According to r2SCAN, the (105) surface plane of Th₃Cr₂N₆ [I4/mmm, no. 139] has a WF of 3.7 eV.

According to r2SCAN+U+rVV10, NH₄Co(HCO₂)Cl₂ [C2/c, no. 15] has a largest local spin moment inside an integration sphere of 2.59 μ_B, a mean spin splitting ⟨ΔEs⟩ of the filled bands (topmost 1 eV) of 0.029 eV, an average spin splitting in the lowest 1 eV of unoccupied states of 0.016 eV and a ΔE (lowest non-altermagnetic order minus lowest altermagnetic order) of 0.0 meV per magnetic atom.

At the r2SCAN+rVV10 level, VCr2CoAs3 [C2/m] shows a magnetic moment of 0.6 μ_B/atom.

According to rVV10, a sheet of ScSbSe3 [P21/m] (2 layers) has a theoretical Eg of 0.8 eV.

According to r2SCAN+U, Na₃CaFe₂P₃O₁₂ [C2/m, no. 12] has a maximum on-site magnetic moment of 3.47 μ_B, a saturation magnetization of 0.00 T and an energy advantage of parallel spin alignment over the best alternative arrangement of -2 meV per magnetic atom.

According to r2SCAN+rVV10, a film of tetragonal BaNb₇O₉(001) on cubic Ta(100) has a W_sep of 2.28 J/m2, a shortest interatomic distance across the interface of 2.16 Å and a ΔΦ (BaNb₇O₉ relative to Ta) of -0.951 eV.

At the r2SCAN level, Zn₂Au₆Pd [C2/m, no. 12] shows a ρλ along the worst axis of 16.0 ×10⁻¹⁶ Ω m².

At the r2SCAN level, Ga₂Y₂Ca [P4/mbm, no. 127] shows an unscreened free-electron (Drude) plasma energy of 2.51 eV, a lowest of the three principal unscreened plasma energies of 1.65 eV, a lowest bulk plasmon energy of 12.90 eV, a plasmonic FOM (−Re ε/Im ε) at 633 nm of 0.53, a solar-weighted absorptance of an optically thick sample of 45 % and a visible light transmittance of a 10 nm film of 38 %.

According to r2SCAN + SOC, electron carriers in TiHf₂Ba₃O₉ [P-3m1, no. 164] has a largest ratio of power factor to scattering time at 300 K of 24 ×10¹⁰ W/(m K² s), a largest ratio of power factor to scattering time at 600 K of 54 ×10¹⁰ W/(m K² s) and a largest ratio of power factor to scattering time at 900 K of 70 ×10¹⁰ W/(m K² s).

According to r2SCAN, Pd₅Si₃ [C2/c, no. 15] has an E_f of -0.5 eV per atom.

At the r2SCAN+rVV10 level, GaCl₂ [Pnna, no. 52] shows an average Bader volume per Ga atom of 16.9 Å3 and an average Bader volume per Cl atom of 30.8 Å3.

At the r2SCAN+rVV10 level, Rb2IrBr2Cl4 [I4/mmm] shows a Br NQCC (absolute value) of 310 MHz, a highest-frequency Br NQR line of 155 MHz, a Vzz(Cl) of 20.4 ×10²¹ V/m², an asymmetry parameter of the electric field gradient at Cl of 0.12, a Cl NQCC (absolute value) of 40.2 MHz and a highest-frequency Cl NQR line of 20.2 MHz.

At the r2SCAN level, the (0001) surface plane of Al₈HfSc₃ [R3m, no. 160] (terminated by 3 Al over Hf) shows a WF of 4.2 eV.

At the PET-OMAD-S (machine-learned potential) level, Zn₅La [F-43m, no. 216] shows a mean atomic volume of 18 Å³ per atom. In experiments on Zn5La (P6/mmm), the volume is 18.36 Å³/atom (296 K, diffraction).

According to PBEsol+D3(BJ), TiSe [P6₃/mmc, no. 194] (uniaxial [0001] strain of +1%) has a lowest q = 0 optical phonon frequency ν_opt (minus sign if imaginary) of 182.8 cm^-1.

According to r2SCAN, GaMn₅Se₈ [F-43m, no. 216] has a vibrational Helmholtz energy A_vib at 50 K of 26 meV atom⁻¹, a vibrational Helmholtz energy A_vib at 100 K of 21 meV atom⁻¹, a vibrational Helmholtz energy A_vib at 200 K of -1 meV atom⁻¹, a vibrational Helmholtz energy A_vib at 298 K of -34 meV atom⁻¹, a vibrational Helmholtz energy A_vib at 600 K of -180 meV atom⁻¹ and a vibrational Helmholtz energy A_vib at 1000 K of -433 meV atom⁻¹.

According to r2SCAN, MgMnSn [P4/nmm] has a logarithmic derivative of the magnetic moment with respect to volume of 0.48 and an inverse volume compressibility of 54.1 GPa.

According to r2SCAN, YbMg [Pm-3m] has an average Bader volume per Yb atom of 24.6 Å3 and an average Bader volume per Mg atom of 32.8 Å3.

According to r2SCAN, ZnAuMg₂Ba [I4mm, no. 107] has a B0 of 42 GPa.

At the r2SCAN level, Pd₂Fe₂Zr₂HfAs₄ [Pm, no. 6] shows a Zr spin moment magnitude (with SOC) of 0.13 μ_B, a Fe spin moment magnitude (with SOC) of 2.48 μ_B and a total spin magnetic moment with spin-orbit coupling of 4.13 μB per formula unit.

According to r2SCAN, NiMgCaH₄ [P2₁3, no. 198] has a B/G ratio of 1.56, a longitudinal speed of sound of 5.80 km s⁻¹, a shear wave velocity of 3.41 km s⁻¹, an average sound velocity of 3.77 km s⁻¹, a Debye characteristic temperature of 510 K and a theoretical minimum κL of 1.4 W/(m K).

According to r2SCAN+rVV10, ThKCs₂At₆ [P4/mmm, no. 123] has a closest Th–At contact distance of 3.17 Å, a closest K–At contact distance of 3.32 Å and a closest Cs–At contact distance of 4.44 Å.

According to HSE06, a slab cut parallel to the (100) plane of TiEuO₃Cl (thickness ≈ 9 Å) has a magnetic moment of 1.0 μ_B/atom.

At the r2SCAN+U level, Cu15Fe3Sc16AlTiO38N [Cm] shows an E_f of -2.6 eV per atom.